First-principles data

SrCaGa4O8 (space group Imm2, #44); r2SCAN; single-crystal elastic constant C11: 147 GPa; single-crystal elastic constant C12: 55.0 GPa; single-crystal elastic constant C13: 50.1 GPa; single-crystal elastic constant C22: 171 GPa; single-crystal elastic constant C23: 74.5 GPa; single-crystal elastic constant C33: 161 GPa
BaCu(SO4)2 (space group P-1, #2); r2SCAN; single-crystal elastic constant C45: 2.7 GPa; single-crystal elastic constant C46: -1.5 GPa; single-crystal elastic constant C56: -11.4 GPa
NbFeCoZn (space group F-43m); r2SCAN; single-crystal elastic constant C11: 231 GPa; single-crystal elastic constant C12: 120 GPa; single-crystal elastic constant C44: 111 GPa
Cr4As3P (space group Pmm2); r2SCAN; single-crystal elastic constant C44: 99.1 GPa; single-crystal elastic constant C55: 45.3 GPa; single-crystal elastic constant C66: 103 GPa
Mg6GaGe2 (space group Immm, #71); r2SCAN; single-crystal elastic constant C11: 99.7 GPa; single-crystal elastic constant C12: 29.0 GPa; single-crystal elastic constant C13: 26.0 GPa; single-crystal elastic constant C22: 103 GPa; single-crystal elastic constant C23: 24.9 GPa; single-crystal elastic constant C33: 105 GPa
C4H6NiO6 (space group P21/c); r2SCAN+U+rVV10; single-crystal elastic constant C44: 37.8 GPa; single-crystal elastic constant C55: 25.8 GPa; single-crystal elastic constant C66: 11.6 GPa; single-crystal elastic constant C15: 18.6 GPa; single-crystal elastic constant C25: -5.8 GPa; single-crystal elastic constant C35: 6.0 GPa
Ti3Al (space group P63/mmc); r2SCAN; single-crystal elastic constant C11: 202 GPa; single-crystal elastic constant C12: 91.9 GPa; single-crystal elastic constant C13: 63.8 GPa; single-crystal elastic constant C33: 250 GPa; single-crystal elastic constant C44: 66.2 GPa [measured: C11 183.2 GPa (single crystal, rectangular parallelepiped resonance), C12 87.8 GPa, C13 62.6 GPa (single crystal, rectangular parallelepiped resonance), C33 225.1 GPa (single crystal, rectangular parallelepiped resonance), C44 64.1 GPa (single crystal, rectangular parallelepiped resonance)]
Mg3MoN4 (space group C2/m, #12); r2SCAN; single-crystal elastic constant C11: 118 GPa; single-crystal elastic constant C12: 69.1 GPa; single-crystal elastic constant C13: 83.4 GPa; single-crystal elastic constant C22: 220 GPa; single-crystal elastic constant C23: 129 GPa; single-crystal elastic constant C33: 225 GPa
AgAu5Ga (space group P4/mmm, #123); r2SCAN; single-crystal elastic constant C11: 148 GPa; single-crystal elastic constant C12: 116 GPa; single-crystal elastic constant C13: 119 GPa; single-crystal elastic constant C33: 138 GPa; single-crystal elastic constant C44: 34.8 GPa; single-crystal elastic constant C66: 12.0 GPa
IrTeSe4 (space group C2/m, #12); r2SCAN+rVV10; single-crystal elastic constant C11: 75.8 GPa; single-crystal elastic constant C12: 18.6 GPa; single-crystal elastic constant C13: 36.6 GPa; single-crystal elastic constant C22: 141 GPa; single-crystal elastic constant C23: 46.2 GPa; single-crystal elastic constant C33: 85.1 GPa
antiperovskite Ti3InC; r2SCAN; single-crystal elastic constant C11: 310 GPa; single-crystal elastic constant C12: 80.7 GPa; single-crystal elastic constant C44: 88.7 GPa
Ag2B2SeS3 (space group C2, #5); r2SCAN; single-crystal elastic constant C44: 25.2 GPa; single-crystal elastic constant C55: 25.6 GPa; single-crystal elastic constant C66: 30.7 GPa; single-crystal elastic constant C15: -10.4 GPa; single-crystal elastic constant C25: 2.0 GPa; single-crystal elastic constant C35: -3.4 GPa